Crystal  Space group  System  Functional  Remark  Volume [Å3/atom]  observed
HfZrTiN₃  P6₃mc  -  r²SCAN  -  11.1  -
MnFe₅Ni₂  I4/mmm  -  GGA-PBEsol  -  11.0  -
rock salt scandium monoselenide  -  under biaxial strain of +1.5% in the (110) plane  SevenNet-l3i5 (machine-learned potential)  -  20.8  unstrained ScSe (Fm-3m): volume 20.09 Å³/atom (diffraction)
TiAg₅Hg  P2/m  -  r²SCAN  -  17.7  -
PdAg3  Pm-3m  -  WC  -  16.2  -
W₂AlC  P6₃/mmc  -  HSE  -  13.1  -
Rb₃ScTh₂Te₆  C2/m  -  r2SCAN+rVV10  -  36.5  -
CdZn₅  Cmmm  -  MACE-MPA-0 (machine-learned potential)  -  16.3  -
P₂O₃ (phosphorus(III) oxide)  P2₁  -  r2SCAN+rVV10  -  14.0  P2O3 (P21/m): volume 16.60 Å³/atom (diffraction)
Sr₂ScNpO₆  P2₁/c  -  r2SCAN+U  -  14.2  -
Na₂TiCrS₄  P2/m  -  GGA-PBEsol  doubtful  17.4  -
CSi₅  C222  -  MS0  -  16.4  -
K₅In₃F₁₄  P4/mnc  -  r²SCAN  -  16.9  volume 16.90 Å³/atom (113 K, diffraction)
NiPtP  P2₁/m  -  r²SCAN  -  13.1  -
Ba3PtO4  I4/mmm  -  MACE-MPA-0 (machine-learned potential)  -  19.1  -
FeSiO₃ (iron(II) metasilicate)  C2/c  -  HSE  -  11.3  FeSiO3 (Pbca): volume 10.94 Å³/atom (diffraction)